DFT results

RbAuF6 in R-3m; r²SCAN; DOS effective mass md* of the conduction band: 18 m₀; NC (300 K): 1.9e+21 per cm³; CB1–CB2 separation: 0.00 eV; mh: 5.5 m₀; density of states effective mass of holes: 10 m₀; NV (300 K): 8.4e+20 per cm³
Sc4Pd5Ag in P4/mmm, (110) slab, 7.0-Å-thick slab; r²SCAN; vacuum work function: 3.9 eV
PtSi4 in Ccce, at 5 GPa; LDA; volume: 15 Å^3/atom
Li4MnW3O12 in P2; HSE06; theoretical energy band gap: 2.8 eV
Hf2ZrNi2Pt2As4 in Pm; r²SCAN; G: 59.6 GPa; elastic modulus: 157 GPa; Poisson's ratio (μ): 0.31; calculated density: 11.1 g/cc; modulus of hydrostatic compression: 138 GPa
inverse spinel nickel indium sulfide in Imma; r²SCAN; formation energy relative to the convex hull: 0.0 meV/atom; cohesive energy per atom: 3.73 eV/atom; calculated density: 4.72 g/cc [observed: NiIn2S4 (inverse spinel, Fd-3m): density 4.8 g/cm³]
Zr5CdPb3 in P6_3/mcm; r²SCAN; unit cell dimension a: 8.878 angstrom; lattice parameter c: 5.999 angstrom; calculated density: 9.652 g/cc; avg. NN distance rNN: 2.966 angstrom; smallest first-neighbour distance of cadmium: 2.911 angstrom; longest Cd bond length in the first coordination shell: 2.999 angstrom
C12H15Cl3 in P-1; r²SCAN+rVV10; electron effective mass: 3.50 m₀
Sr2Al(CO3)F5 in P21/c; r²SCAN; stiffness coefficient c11: 117 GPa; stiffness coefficient c12: 61.0 GPa; stiffness coefficient c13: 45.3 GPa; stiffness coefficient c22: 89.4 GPa; stiffness coefficient c23: 22.7 GPa; stiffness coefficient c33: 163 GPa
MgPt5As in P4/mmm, (101) slab, terminated by Pt over Pt and Pt; r²SCAN; vacuum work function: 4.9 eV
AlGaAs2(100) [zincblende (110)]/Pb2O3(100); r²SCAN+rVV10; work of separation (WoS): 1.40 J m⁻²; shortest nearest-neighbor distance across the interface: 1.76 angstrom; interface dipole (ID): 0.91 eV
Ca6As2PBr3 in C2/m; r²SCAN+rVV10; zz component of the As electric-field-gradient tensor in its principal axis system: 3.80 ×10²¹ V/m²; asymmetry parameter of the electric field gradient at As: 0.00; As quadrupolar coupling magnitude: 28.6 MHz; highest As NQR frequency: 14.3 MHz; zz component of the P electric-field-gradient tensor in its principal axis system: 1.60 ×10²¹ V/m²; asymmetry parameter of the electric field gradient at P: 0.00
MnNiZn in Imm2; r²SCAN + spin-orbit coupling; total spin magnetisation (μ₀M_spin): 1.31 T
Sr6Au5Bi in Cmmm; r²SCAN; ratio of absorption cross-section to particle volume for a small sphere suspended in water at wavelengths of 400 to 700 nm: 32 μm²/μm³; ratio of absorption cross-section to particle volume for a small sphere suspended in water at wavelengths of 700 to 1350 nm: 7.8 μm²/μm³
NaBeSb in P6_3/mmc, holes; HSE06 + spin-orbit coupling; highest power factor normalised by the relaxation time at 600 K with a Seebeck coefficient of magnitude no less than 100 microvolts per K: 16 ×10¹⁰ W/(m K² s)
CaWN3 in C2/m; r²SCAN; volume: 14 Å^3/atom
W2B in I4/mcm, +1.5% biaxial strain in the (110) plane; PBEsol; volume: 12 Å^3/atom [observed: unstrained W2B (I4/mcm): volume 12.26 Å³/atom (diffraction)]
inverse perovskite Sr3SnO, substitutional chlorine impurity at the oxygen site, at the defect's most favorable μ limit; r²SCAN+rVV10 with HSE06 band edges (remark: further charges may be stable); formation energy ΔEf with the Fermi level at the center of the bandgap: 1.17 eV
ScHfAs in P4/nmm; HSEsol; theoretical energy band gap: 0.0 eV
ScRh2Sn in Fm-3m; r²SCAN; calculated density: 9.33 g/cc
AgAlGeTe4 in I-4; r²SCAN+rVV10; in-plane electron effective mass m*ab: 0.48 m₀; electron effective mass me* along the c direction: 0.32 m₀
Lu3B5O12 in Pmna, substitutional nitrogen impurity at the oxygen site, 4g site at (0.25, 0.66, 0.25); r²SCAN with HSE06 band edges (remark: further charges may be stable); (-/0) charge transition level above the VBM: 2.04 eV; (-/0) charge transition level below the CBM: 5.13 eV
Hf3Au5 in P4/mmm, (110) slab, 4.9-Å-thick slab; r²SCAN; density of electronic states g(E) within roughly 0.2 eV on either side of the Fermi level: 0.657 states/eV per atom
La2CoAg in P2_1/m, (010) slab, 8.9-Å-thick slab; HSE06; density of electronic states g(E) within roughly 0.2 eV on either side of the Fermi level: 0.594 states/eV per atom